Calculated properties

crystal & space group & system & functional & theoretical band gap [eV] & experiment \\
\hline
C16H28Cl2F6P2Pd & P-1 & - & HSE06 hybrid DFT & 3.99 & - \\
GaTi2N & R-3m & +2.25% [1-100]/[0001] shear strain & PBEsol+DMFT & 0.00 & - \\
C6F4I2 & P2_1/c & - & DD-r2SCANH & 5.61 & - \\
SnAg2Te3 & Cmc2_1 & - & HISS & 0.96 & SnAg2Te3 (phase not stated): band gap 0.08 eV (electrical) \\
AlMoB4 & P6/mmm & -0.8% axial strain in the [1-100] direction & r2SCAN meta-GGA & 0.00 & - \\
LaSO & Cmce & - & HISS & 3.01 & optical gap 2.56 eV (the onset of absorption within the sulphur pairs, at an unstated temperature, by diffuse reflectance, on a powder) \\
Cu5Pd6Ti & Cmmm & - & r2SCAN meta-GGA & 0.00 & - \\
Zn2TlKAs2 & P-3m1 & lattice parameters set to KTlZn2P2 values & HSE06 hybrid DFT & 0.79 & - \\